Computed values

- Br4 Pd1 in P2/c: HSE06 theoretical band gap 1.01 eV
- antifluorite sodium oxide, at a pressure of 15 GPa: PBE+D3(BJ) mean electron effective mass 0.37 electron masses
- Ca1 Pt2 Zn2 in I4/mmm: PBEsol density 10.21 g/cm³, states at Fermi level 0.36 per eV per atom
- Zr2Mn2TlAl in Cmcm: r2SCAN largest atomic moment 3.56 μB, magnetisation 0.00 T, size of the spin polarisation at Fermi level 0.0 %, lead of parallel spins over the best other order -38 meV per magnetic atom
- Ag1 Br2 Na1 in P4/mmm: PET-OMAD-S (machine-learned potential) volume 24.0 Å³ per atom
- lithium aluminum disulfide in I4₁/amd: r2SCAN density 2.56 g/cm³, energy above competing phases 149 meV/atom, cohesive energy 4.10 eV/atom
- Mg3Zn3SSe5 in Cm, 1 + 1 superlattice: PBE volume 24.6 Å³ per atom
- Hf1 Se8 Sn2 Zr1 in C2/m: PBE formation energy -0.79 eV per atom
- rutile MgF2 in P42/mnm: PBE volume 11.4 Å³ per atom [expt.: volume 10.87 Å³/atom (diffraction)]
- Cr1 H2 Ni2 in P-3m1, ISPIN = 1: r2SCAN theoretical band gap 0.00 eV
- TaRu2Al in P4/mmm: r2SCAN resistivity at 300 K 10.8 μΩ cm
- C1 Ge1 Sn1 Ta1 in Pmm2, at a pressure of 4.5 GPa: PBEsol volume 18.5 Å³ per atom
- Ca1 Li1 O3 Tl1 in C2/m: HSE06 theoretical band gap 2.57 eV
- α-calcium fluoride: LDA theoretical band gap 7.27 eV [expt.: band gap 12.0 eV (approximate value)]
- Ba1 Ca1 Cl1 N1 in R3m: r2SCAN+rVV10 density 4.18 g/cm³, energy above competing phases 42 meV/atom, cohesive energy 4.37 eV/atom
- PI3 in P31m: rev-vdW-DF2 net magnetic moment 0.00 μB per atom
- Rb2Na3Nb5O15 in R3c: r2SCAN+rVV10 static dielectric constant 42.6
- TeO2 in P21/c: r2SCAN+rVV10 density 5.42 g/cm³, energy above competing phases 25 meV/atom, cohesive energy 3.83 eV/atom [expt.: TeO2 (P41212): cohesive energy 241.8 kcal/mol; TeO2 (phase not stated): density 5.91 g/cm³ (one of two forms listed, form not named)]
- Ag2 Br6 Hf1 in R-3, (01-12) face: r2SCAN+D4 surface energy 0.16 J/m²
- Hg1 O2 Si1 in Fd-3m: QSGW with the vertex band gap by QSGW with the vertex 2.82 eV, least direct gap by QSGW with the vertex 3.63 eV
- Ca2Cu6P5 in Fmmm, Hf substituting for Ca, 1 in 4: r2SCAN density of states within about 0.4 eV of the Fermi level 0.177 states/eV per atom
- Cl1 Ga1 Te1 in Pnnm: r2SCAN+rVV10 Fröhlich coupling α of the electrons 1.26, binding of the electrons' large polaron 28.6 meV
- Al1 In3 in Pm-3m: PBEsol density of states within about 0.4 eV of the Fermi level 0.467 states/eV per atom, shear modulus (Hill average) 5.92 GPa, Young's modulus (Hill average) 17.08 GPa, highest zone-centre vibration of the computed cell 147.2 cm⁻¹, Poisson's ratio (Hill average) 0.442, longitudinal speed of sound in a polycrystal 2.942 km/s
- sodium iodide in Fm-3m: PBEsol mean electron effective mass 0.26 electron masses